formula & space group & case & experimental value & functional & remark & result \\
\hline
Li2UTe3 & C2/m & - & - & HSE06 & - & computed minimum direct band gap 1.62 eV \\
La2InSe & Cmcm & - & - & r2SCAN+rVV10 & - & unscreened free-carrier plasma energy ħω_p 2.64 eV; lowest bare plasma energy over all polarisations 2.01 eV; lowest plasmon energy ħω_pl 11.37 eV; plasmonic figure of merit −ε′/ε″ at 633 nm 0.00; solar absorptance α$_s$ (opaque) 53 %; VLT (10 nm film) 45 % \\
CaCl$_2$·6H$_2$O & P321 & - & volume 10.11 Å³/atom (diffraction) & r2SCAN+rVV10 & - & average volume per atom 9.6 Å^3/atom \\
V2Mn3Fe4Si3 & P-3m1 & - & - & r²SCAN & the magnetic order is undecided & highest magnetic moment on any atom 2.82 Bohr magnetons; μ_0M_s 0.27 T; Fermi-level spin polarization magnitude 99 %; energy of the lowest non-ferromagnetic order relative to the ferromagnetic state 1 meV per magnetic atom \\
CsCl-type CsI & - & geometry: r2SCAN-rVV10 & bulk modulus 12.6 GPa (295 K, average of room-temperature measurements in Landolt-Börnstein) & AFQMC, under hydrostatic pressure & in a supercell of 4 atoms, carried to the infinite crystal by the RPA & K$_0$ 14 GPa \\
cubic Cl6Cs2LiSb & #225 & - & - & HSE06 & - & computed minimum direct band gap 4.15 eV; computed SOC-corrected band gap 3.53 eV; computed minimum direct band gap with spin-orbit coupling 4.07 eV \\
InGa$_3$O$_6$ & P$\bar{1}$ & for T = 600 K & - & r²SCAN & - & third- to second-order force ratio F$_3$/F$_2$ in percent at classical thermal displacements 21; percentage contribution of four-phonon processes to the scattering of heat-carrying phonons 9; coherences' conductivity κ$_C$ as a percentage of total lattice thermal conductivity 12 \\
Gd$_2$VO$_4$(PO$_4$) & I$\bar{4}$m2 & - & - & r²SCAN & - & conduction-band effective mass 2.00 m_0 \\
SrAgTe$_2$Se$_4$ & I$\bar{4}$2m & - & - & r2SCAN+rVV10 & - & zz component of the Te electric-field-gradient tensor in its principal axis system -57.8 ×10²¹ V/m²; electric field gradient asymmetry η at the tellurium nucleus 0.00; zz component of the Se electric-field-gradient tensor in its principal axis system 37.3 ×10²¹ V/m²; electric field gradient asymmetry η at the selenium nucleus 0.33 \\
HfNi$_2$Si$_2$ & I4/mmm & Sn substituting for Si (Sn$_{Si}$), 1 in every 10 substituted & - & GGA-PBEsol & - & DOS within ~0.4 eV of E$_F$ 0.554 states/eV per atom \\
YCu$_2$Sn$_2$ & C2/m & - & - & r²SCAN & - & imaginary part of the interband dielectric function at 3 eV 16; imaginary part of the interband dielectric function at 5 eV 8.0 \\
tetragonal YSi$_2$ (001) surface & - & top layer Si, then Y & - & r²SCAN & - & outward displacement of the outermost Si atoms relative to the slab centre -0.26 Å \\
PdPt$_9$Ga$_2$ & P4/mmm & - & - & r²SCAN & - & color coordinate L* 84; a* -1; CIELAB b* 4; CIELAB chroma C* 4 \\
AgAlSbS$_4$ & Imma & - & - & r²SCAN & - & R(450 nm) 30 %; R(550 nm) 26 %; R(633 nm) 23 %; R(650 nm) 23 % \\
amorphous Si95Y5 oxynitride with 70% N & - & - & - & r2SCAN+rVV10 & a learned potential made the glass & c$_v$ (harmonic, 500 K) 0.910 kJ/(kg K); c$_v$ (harmonic, 600 K) 0.975 kJ/(kg K) \\
CaFe$_2$Si$_2$ & I4/mmm & -2% uniaxial strain parallel to [001] & - & HSE06 & doubtful & E(ε) − E(0) 2.602 meV per atom; σ$_{uniaxial}$ (tensile > 0) -2.811 GPa \\
Ca$_8$Rh$_3$Au$_2$ & Cmmm & - & - & r²SCAN & - & width of the photon-energy range with hyperbolic dispersion 0.00 eV; mean interband ε″ (800–2500 nm) 36 \\
RbCdIn$_2$Cl$_5$ & I4/mcm & - & - & r2SCAN+rVV10 & - & zz component of the In electric-field-gradient tensor in its principal axis system 3.71 ×10²¹ V/m²; electric field gradient asymmetry η at the indium nucleus 0.74; unsigned quadrupole coupling constant (QCC) of In 69.3 MHz; max. NQR freq. (In) 11.0 MHz \\
MgY2Rh2 & Immm & at 6 GPa & - & r2SCAN+SOC & - & DOS within ~0.2 eV of E$_F$ 0.489 states/eV per atom \\
MgF2 & Cmcm & - & MgF2 (P42/mnm): band gap 12.2 eV & HSE06 & - & computed electronic band gap 8.27 eV \\
MgAlB$_{14}$ & Imma & - & - & r²SCAN & - & zz component of the Mg electric-field-gradient tensor in its principal axis system -0.93 ×10²¹ V/m²; electric field gradient asymmetry η at the magnesium nucleus 0.81; unsigned quadrupole coupling constant (QCC) of Mg 4.46 MHz; max. NQR freq. (Mg) 1.22 MHz; zz component of the Al electric-field-gradient tensor in its principal axis system 3.27 ×10²¹ V/m²; electric field gradient asymmetry η at the aluminum nucleus 0.92 \\
SrCoNiSi2 & I-4m2 & - & - & r²SCAN & - & unsigned quadrupole coupling constant (QCC) of Co 33.6 MHz; max. NQR freq. (Co) 7.21 MHz; zz component of the Ni electric-field-gradient tensor in its principal axis system -2.02 ×10²¹ V/m²; electric field gradient asymmetry η at the nickel nucleus 0.00; unsigned quadrupole coupling constant (QCC) of Ni 7.92 MHz; max. NQR freq. (Ni) 3.96 MHz \\
monoclinic As2Se3 & P21/c & - & - & r2SCAN+rVV10 & - & phonon free energy at 50 K 26 meV per atom; phonon free energy at 100 K 20 meV per atom; phonon free energy at 200 K -4 meV per atom; phonon free energy at 298 K -40 meV per atom; phonon free energy at 600 K -191 meV per atom; phonon free energy at 1000 K -452 meV per atom \\
VRu$_7$ & P$\bar{6}$m2 & - & - & r²SCAN & - & average volume per atom 13.4 Å^3/atom \\